Experimental results

In the laboratory, KAgF3 (Pnma, Z = 4, powder, X-ray diffraction) shows a conventional cell volume of 321.9 Å³.
In the laboratory, TmMnO3 (hexagonal, P63cm, 30 atoms per cell) shows a conventional cell volume of 365.4 Å³.
According to lab measurements, BaZn13 (D2_3, Fm-3c, 112 atoms per cell) has a conventional cell volume of 1888 Å³.
According to lab measurements, FeTe (NiAs type, P63/mmc, 4 atoms per cell, 298 K) has a conventional cell volume of 70.67 Å³.
According to lab measurements, AuCl (tetragonal, I41/amd, Z = 8) has a conventional cell volume of 395.3 Å³.
In the laboratory, C12H12CuN2O8 (P-1, 35 atoms per cell, 296 K, diffraction) shows a conventional cell volume of 341 Å³.
In the laboratory, Li2V6O13 (C2/m, Z = 2, 293 K, diffraction) shows a conventional cell volume of 465.6 Å³.
According to lab measurements, AgSbO3 (Fd-3m, 80 atoms per cell) has a conventional cell volume of 1077 Å³.
In the laboratory, ZnO (rocksalt, Fm-3m, 8 atoms per cell, high-pressure phase, X-ray diffraction) shows a conventional cell volume of 78.13 Å³.
In the laboratory, V3Pt (Pm-3n, Z = 2, X-ray powder diffraction) shows a conventional cell volume of 111.8 Å³.
According to lab measurements, CoSb (NiAs type, P63/mmc, 4 atoms per cell) has a conventional cell volume of 68.13 Å³.
In the laboratory, Po (simple cubic, Pm-3m, 1 atom, 298 K) shows a conventional cell volume of 38.27 Å³.